Calculated properties

When Na2AmIO6 (space group R-3) is calculated with r2SCAN meta-GGA, the magnetization M is 0.60 μ_B/atom.
When K3Bi3US8 (space group R-3m) is calculated with r²SCAN+rVV10, the magnetization M is 0.00 μ_B/atom.
We ran r2SCAN meta-GGA on MnTi6S12 (space group C2/m) and found that its magnetization M is 0.18 μ_B/atom.
When BaAuGaSe3 (space group C2221) is calculated with r2SCAN meta-GGA, the magnetization M is 0.00 μ_B/atom.
When SrMnGeO5 (space group C2/c) is calculated with r²SCAN+U, the magnetization M is 0.00 μ_B/atom.
When Mg30ZnCoO32 (space group P4/mmm) is calculated with r²SCAN+U, the magnetization M is 0.05 μ_B/atom.
When the (100) Co2Pt5Ni3 surface (space group C2/m) (12.2 Å film) is calculated with DFT (PBEsol), the magnetization M is 0.78 μ_B/atom.
When BiFeO3 (space group P4mm) (+1.5% uniaxial strain along [100]) is calculated with r²SCAN+rVV10, the magnetization M is 0.00 μ_B/atom. Experiment gives BiFeO3 (perovskite) a saturation moment per atom of 0.01 μB (in a saturating field, 5 K, weak ferromagnetism of canted antiferromagnet, epitaxial film, SQUID magnetometry).
When MnGe (space group P6/mmm) is calculated with HSEsol, the magnetization M is 1.86 μ_B/atom. When MnGe (cubic B20 (FeSi type), P213) is measured, the saturation moment per atom is 1 μB (ceramic, high-field magnetisation).
When V4Cd5O12 (space group C2/c) (on the lattice of V4Mn5O12) is calculated with r2SCAN meta-GGA, the magnetization M is 0.29 μ_B/atom.
We ran r²SCAN+U on Ba3FeRhO6 (space group R-3c) and found that its magnetization M is 0.00 μ_B/atom.
When Pd2I3Br (space group C2221) is calculated with r2SCAN meta-GGA, the magnetization M is 0.00 μ_B/atom.
We ran r2SCAN meta-GGA on Ba7Ir6O19 (space group C2/m) and found that its magnetization M is 0.00 μ_B/atom.
When Ag2PdAuCl6 (space group P1) is calculated with r²SCAN+rVV10, the magnetization M is 0.00 μ_B/atom.
We ran r2SCAN meta-GGA on Co4Pt (space group I4/m) and found that its magnetization M is 1.61 μ_B/atom.
When Na6HgTe3 (space group P4/nmm) is calculated with r²SCAN+rVV10, the magnetization M is 0.00 μ_B/atom.